DFT results

Formula, Symmetry, Case, measured, Theory, Remark, Result
Sr2CuZnO4, No. 123, -, -, DFT (PBEsol), -, volume 15.6 Å^3/atom
Ba3Sr4O7, No. 71, at T = 300 K, -, DFT (r2SCAN), -, phonon frequency below which 50% of the heat is carried 54 cm-1; phonon frequency below which 90% of the heat is carried 236 cm-1
AcVGe3(11-20) slab, No. 194, -, -, DFT (PBEsol), -, work function φ 4.14 eV
cubic potassium tantalate, -, "substitutional platinum impurity at the tantalum site, 1 of 7 replaced", -, hybrid DFT (HSE06), doubtful: it includes the strain energy of another functional's geometry, energy of substitution 10.94 eV
ordered Hf0.5Zr0.5O2, No. 65, substitutional copper impurity at the hafnium site, -, hybrid DFT (HSE06), -, "PL FWHM (300 K, hole capture, initial charge -3) 0.69 eV"
AuAlSe2, No. 84, -, -, r²SCAN+rVV10, -, principal component of the electric field gradient at the aluminum site -0.87 ×10²¹ V/m²; Al-site field-gradient asymmetry parameter 0.00; absolute value of eQV_zz/h at the aluminum nucleus 3.08 MHz; max. NQR freq. (Al) 0.923 MHz; principal component of the electric field gradient at the selenium site 7.27 ×10²¹ V/m²; Se-site field-gradient asymmetry parameter 0.81
L10 PtFe, -, -, volume = 13.70 Å³/atom (diffraction), WC, not the ground state, volume 13.5 Å^3/atom
ordered In0.5Ga0.5N, No. 7, "neutral vacant gallium site (site 1 of 2), 32-site supercell", -, r²SCAN+D3(BJ)-ATM, -, net magnetic moment of the simulation cell (spin only) 3 μ_B; maximum site-projected spin moment 0.614 μ_B
CuRu3O12, No. 161, -, -, DFT (r2SCAN), -, shortest Ru–O bond length 1.68 Å; shortest Cu–O bond length 2.01 Å
Co3Ag4Cu5, No. 156, "substitutional cadmium impurity at the copper site (site 2 of 5), 20% Cd-doped", -, DFT (PBEsol), -, cell length a 2.697 Å; lattice parameter c 26.14 Å; average bond length at the dopant site (12 nearest neighbors) 2.809 Å; volumetric strain based on volume per atom 5.049 %
Li2Cu3Ag, No. 166, -, -, DFT (r2SCAN), -, net spin moment 0.00 μ_B/atom
ordered Hf0.75Ti0.25O2, No. 2, "substitutional niobium impurity at the hafnium site, site multiplicity 2, Wyckoff letter i, coordinates 0.22, 0.79, 0.77", -, hybrid DFT (HSE06), further charges may be stable, (+/0) CTL above the VBM 3.75 eV; (+/0) CTL below the CBM 0.91 eV